## Co3OF5 (space group Pmn21)
r²SCAN+U results
Neel temperature: 91 K
mean field temperature: 287 K
Curie Weiss temperature: -300 K
magnon bandwidth: 43 meV
fastest magnon speed: 8.5 km/s
slowest magnon speed: 4.2 km/s

## K2NbI4Br2 (space group C2/m)
r²SCAN+rVV10 results
Neel temperature: 16 K
mean field temperature: 23 K
Curie Weiss temperature: -17 K
magnon bandwidth: 13 meV
fastest magnon speed: 9.6 km/s
slowest magnon speed: 3.1 km/s

## Tl3Ni2CoF9 (space group P-3m1)
r²SCAN+U results
Neel temperature: 140 K
mean field temperature: 198 K
Curie Weiss temperature: -197 K
magnon bandwidth: 52 meV
fastest magnon speed: 14 km/s

## Sr2CuFeO3S (space group P4/nmm)
DFT (r2SCAN) results
Neel temperature: 418 K
mean field temperature: 994 K
Curie Weiss temperature: -1060 K
magnon bandwidth: 107 meV
fastest magnon speed: 45 km/s

## ZnCoF4 (space group C2/c)
r²SCAN+U results
Neel temperature: 7.7 K
mean field temperature: 12 K
Curie Weiss temperature: -14 K
magnon bandwidth: 2.3 meV
fastest magnon speed: 0.89 km/s
slowest magnon speed: 0.38 km/s

## KCdMnCl5 (space group C2/c)
r²SCAN+U+rVV10 results
Neel temperature: 2.5 K
mean field temperature: 3.4 K
Curie Weiss temperature: -3.4 K
magnon bandwidth: 0.35 meV
fastest magnon speed: 0.26 km/s
slowest magnon speed: 0.12 km/s

## Gd(OH)S (space group P21/m)
DFT (r2SCAN) results
Neel temperature: 2.8 K
mean field temperature: 7.7 K
Curie Weiss temperature: -17 K

## CoSeO4·H2O (space group C2/c)
r²SCAN+U results
Neel temperature: 20 K
mean field temperature: 28 K
Curie Weiss temperature: -22 K
magnon bandwidth: 5.3 meV
fastest magnon speed: 2.2 km/s
slowest magnon speed: 1.7 km/s

## BaVF5 (space group P212121)
r²SCAN+U results
Neel temperature: 3.4 K
mean field temperature: 15 K
Curie Weiss temperature: -15 K
magnon bandwidth: 3.8 meV
fastest magnon speed: 1.4 km/s
slowest magnon speed: 0.31 km/s
observed: BaVF5 (phase not stated): Curie-Weiss temperature = -45 K (magnetic susceptibility); BaVF5 (tetragonal, BaFeF5 type): Néel temperature = 20 K

## SrFeO3 (space group C2221)
r²SCAN+U results
Neel temperature: 253 K
mean field temperature: 472 K
Curie Weiss temperature: 288 K
magnon bandwidth: 108 meV
fastest magnon speed: 8.6 km/s
slowest magnon speed: 5.1 km/s
observed: SrFeO3 (cubic perovskite, Pm-3m): Néel temperature = 134 K (helical spin structure)

## Ti6CuZn5 (space group Cmmm)
DFT (r2SCAN) results
Neel temperature: 278 K
mean field temperature: 370 K
Curie Weiss temperature: -132 K
magnon bandwidth: 426 meV
fastest magnon speed: 69 km/s

## ZnMnGeO4 (space group Pnma)
r²SCAN+U results
Neel temperature: 36 K
mean field temperature: 53 K
Curie Weiss temperature: -60 K
magnon bandwidth: 5.8 meV
fastest magnon speed: 2.4 km/s
slowest magnon speed: 1.8 km/s

## YMnAl5 (space group P4/mmm)
DFT (r2SCAN) results
remark: With all its spins parallel, the crystal lies 35 meV per spin above this order in r2SCAN, which is far less than in the model. So its spins don't follow the model, and none of these values can be relied on
Neel temperature: 386 K
mean field temperature: 525 K
magnon bandwidth: 199 meV

## RbCrSnO4 (space group Pm)
r²SCAN+U results
Neel temperature: 32 K
mean field temperature: 82 K
Curie Weiss temperature: 38 K
magnon bandwidth: 25 meV
fastest magnon speed: 3.1 km/s

## V6GaAl5 (space group Immm)
DFT (r2SCAN) results
remark: The state that began with all its spins parallel has lost its moments, and lies 57 meV per spin above this order in r2SCAN, which is far less than parallel spins do in the model. So its spins don't follow the model, and none of these values can be relied on
Neel temperature: 1220 K
mean field temperature: 1770 K
Curie Weiss temperature: -1830 K
magnon bandwidth: 642 meV
fastest magnon speed: 210 km/s

## PdInIrO6 (space group P-31c)
DFT (r2SCAN) results
Neel temperature: 162 K
mean field temperature: 270 K
Curie Weiss temperature: 257 K
magnon bandwidth: 108 meV
fastest magnon speed: 6.1 km/s

## TiRuO4 (space group Cmmm)
DFT (r2SCAN) results
Neel temperature: 211 K
mean field temperature: 374 K
Curie Weiss temperature: -438 K
magnon bandwidth: 124 meV
fastest magnon speed: 57 km/s
slowest magnon speed: 26 km/s

## Ba3Fe2TiO9 (space group P63mc)
r²SCAN+U results
Neel temperature: 117 K
mean field temperature: 263 K
Curie Weiss temperature: 226 K
magnon bandwidth: 80 meV
fastest magnon speed: 1.6 km/s
slowest magnon speed: 0.81 km/s

## CaIr(BO3)2 (space group R-3)
DFT (r2SCAN) results
Neel temperature: 5.3 K
mean field temperature: 13 K
Curie Weiss temperature: -28 K
magnon bandwidth: 13 meV
fastest magnon speed: 6.4 km/s
slowest magnon speed: 1.9 km/s

## Fe(OH)Cl (space group P21/c)
r²SCAN+U+rVV10 results
Neel temperature: 13 K
mean field temperature: 19 K
Curie Weiss temperature: -8.3 K
magnon bandwidth: 3.6 meV
fastest magnon speed: 0.81 km/s
slowest magnon speed: 0.45 km/s

## V2SnC (space group R-3m)
DFT (r2SCAN) results
Neel temperature: 427 K
mean field temperature: 507 K
magnon bandwidth: 289 meV

## RbRuF6 (space group R-3m)
DFT (r2SCAN) results
Neel temperature: 5.7 K
mean field temperature: 7.8 K
Curie Weiss temperature: -7.8 K
magnon bandwidth: 1.4 meV
fastest magnon speed: 0.64 km/s

## MnSiN2 (space group Pna21)
DFT (r2SCAN) results
Neel temperature: 529 K
mean field temperature: 891 K
Curie Weiss temperature: -1090 K
magnon bandwidth: 99 meV
fastest magnon speed: 33 km/s
observed: Néel temperature = 443 K (by magnetic susceptibility, on a polycrystal)

## RePCl9 (space group P-1)
r²SCAN+rVV10 results
Neel temperature: 7.6 K
mean field temperature: 37 K
Curie Weiss temperature: 17 K
magnon bandwidth: 11 meV
fastest magnon speed: 1.7 km/s

## CaGa2MoO6 (space group C2/c)
r²SCAN+U results
Neel temperature: 10 K
mean field temperature: 15 K
Curie Weiss temperature: -20 K
magnon bandwidth: 4.8 meV
fastest magnon speed: 3.0 km/s
slowest magnon speed: 1.1 km/s

## FeOF (space group I41/a)
DFT (r2SCAN) results
Neel temperature: 693 K
mean field temperature: 1140 K
Curie Weiss temperature: -1320 K
magnon bandwidth: 133 meV
fastest magnon speed: 35 km/s
observed: FeOF (rutile, P42/mnm): Néel temperature = 315 K (approximate, Mössbauer)

## Sr5Co2N4 (space group P4/ncc)
DFT (r2SCAN) results
Neel temperature: 14 K
mean field temperature: 38 K
Curie Weiss temperature: -24 K
magnon bandwidth: 14 meV
fastest magnon speed: 3.8 km/s

## VF3·3H2O (space group R3m)
r²SCAN+U+rVV10 results
Neel temperature: 0.94 K
mean field temperature: 1.3 K
Curie Weiss temperature: -1.4 K
magnon bandwidth: 0.35 meV
fastest magnon speed: 0.16 km/s
slowest magnon speed: 0.13 km/s

## Ca2MnNbO6 (space group P21/m)
r²SCAN+U results
Neel temperature: 37 K
mean field temperature: 69 K
Curie Weiss temperature: 44 K
magnon bandwidth: 15 meV
fastest magnon speed: 2.2 km/s
slowest magnon speed: 0.57 km/s

## Sr2Cu2FeAlO7 (space group Ima2)
DFT (r2SCAN) results
Neel temperature: 260 K
mean field temperature: 680 K
Curie Weiss temperature: -661 K
magnon bandwidth: 358 meV
fastest magnon speed: 46 km/s
slowest magnon speed: 13 km/s

## Ti3Fe2Sn3 (space group P-62m)
DFT (r2SCAN) results
Neel temperature: 490 K
mean field temperature: 636 K

## K3Co2F7 (space group C2)
r²SCAN+U results
Neel temperature: 84 K
mean field temperature: 159 K
Curie Weiss temperature: -168 K
magnon bandwidth: 27 meV
fastest magnon speed: 11 km/s